Computed values

Co3Cu (P4/mmm), (110) face, 5.2 Å film | PBEsol+DMFT | electronic heat capacity coefficient γ: 100.72 mJ/(mol K²)
Ba2PtFeZn6 (Fm-3m) | PBEsol+DMFT | electronic heat capacity coefficient γ: 16.33 mJ/(mol K²)
Ti6PtAs2 (P-62m) | PBEsol+DMFT | electronic heat capacity coefficient γ: 22.068 mJ/(mol K²)
TiPt8 (I4/mmm), (100) face, 4.1 Å film | PBEsol+DMFT | electronic heat capacity coefficient γ: 44.442 mJ/(mol K²)
Ni2Cu3Ag3Al2 (Pm) | PBEsol+DMFT | electronic heat capacity coefficient γ: 25.26 mJ/(mol K²)
Fe3GaIn2 (P4/mmm) | PBEsol+DMFT | electronic heat capacity coefficient γ: 78.30 mJ/(mol K²)
ZrTiFeAl3 (R3m) | PBEsol+DMFT | electronic heat capacity coefficient γ: 31.134 mJ/(mol K²)
rutile-type RuO2 | PBEsol+DMFT | electronic heat capacity coefficient γ: 13.659 mJ/(mol K²); vs expt.: Sommerfeld coefficient = 5.13 mJ/(mol K²) (from 1.1 to 10 K, from the heat capacity, on a single crystal)
NbGe2O6 (P-31m) | PBEsol+DMFT | electronic heat capacity coefficient γ: 21.636 mJ/(mol K²)
TaWV2Ge2 (P4mm) | PBEsol+DMFT | electronic heat capacity coefficient γ: 13.374 mJ/(mol K²)
NiTe (R3m) | PBEsol+DMFT | electronic heat capacity coefficient γ: 3.418 mJ/(mol K²)
Mo2AsP (Pmm2), 2 + 2 superlattice | PBEsol+DMFT | electronic heat capacity coefficient γ: 4.448 mJ/(mol K²)
VMnCoSi (F-43m), (110) face, 5.9 Å film | PBEsol+DMFT | electronic heat capacity coefficient γ: 12.720 mJ/(mol K²)
ZrW2MoN2 (P4mm) | PBEsol+DMFT | electronic heat capacity coefficient γ: 10.188 mJ/(mol K²)
Cr6Al2GaC3 (C2/m) | PBEsol+DMFT | electronic heat capacity coefficient γ: 58.90 mJ/(mol K²)
TiNb2Mn3 (P4/mmm) | PBEsol+DMFT | electronic heat capacity coefficient γ: 20.508 mJ/(mol K²)
ZrIrCoAl (F-43m) | PBEsol+DMFT | electronic heat capacity coefficient γ: 22.076 mJ/(mol K²)
SrRuO3 (Imma) | PBEsol+DMFT | electronic heat capacity coefficient γ: 38.540 mJ/(mol K²); vs expt.: SrRuO3 (Pnma): Sommerfeld coefficient = 33 mJ/(mol K²)
Pt6Ni2Al (C2/m), (100) face, 8.1 Å film | PBEsol+DMFT | electronic heat capacity coefficient γ: 54.351 mJ/(mol K²)
B19 TiPt, +4.5% uniaxial strain along [001], other dimensions held | PBEsol+DMFT | electronic heat capacity coefficient γ: 5.584 mJ/(mol K²)
Fe2SnGe (Fm-3m) | PBEsol+DMFT | electronic heat capacity coefficient γ: 5.420 mJ/(mol K²)
CsTiS2 (R3m) | PBEsol+DMFT | electronic heat capacity coefficient γ: 18.992 mJ/(mol K²)
Ti2HfIn (Cmmm) | PBEsol+DMFT | electronic heat capacity coefficient γ: 14.648 mJ/(mol K²)
Ru3Co2Rh3 (Pmm2), +3% shear strain between [010] and [001] | PBEsol+DMFT | electronic heat capacity coefficient γ: 43.648 mJ/(mol K²)
NiSn4 (Fmmm) | PBEsol+DMFT | electronic heat capacity coefficient γ: 6.110 mJ/(mol K²)
Os4FeGa5 (P4/mmm) | PBEsol+DMFT | electronic heat capacity coefficient γ: 28.74 mJ/(mol K²)
Ti5Co7 (P-3m1), (10-10) surface, 4.1 Å film | PBEsol+DMFT | electronic heat capacity coefficient γ: 88.66 mJ/(mol K²)
WRhCoCu (F-43m) | PBEsol+DMFT | electronic heat capacity coefficient γ: 14.912 mJ/(mol K²)
Mg5Ni (P4/mmm) | PBEsol+DMFT | electronic heat capacity coefficient γ: 6.930 mJ/(mol K²)
LaRu2GeP (I4mm), +2% biaxial strain in the (001) plane, other dimensions held | PBEsol+DMFT | electronic heat capacity coefficient γ: 5.005 mJ/(mol K²)
YTi2Al4 (I4/mmm) | PBEsol+DMFT | electronic heat capacity coefficient γ: 20.489 mJ/(mol K²)
Sc2FeAl4Si2 (I4/mmm) | PBEsol+DMFT | electronic heat capacity coefficient γ: 11.781 mJ/(mol K²)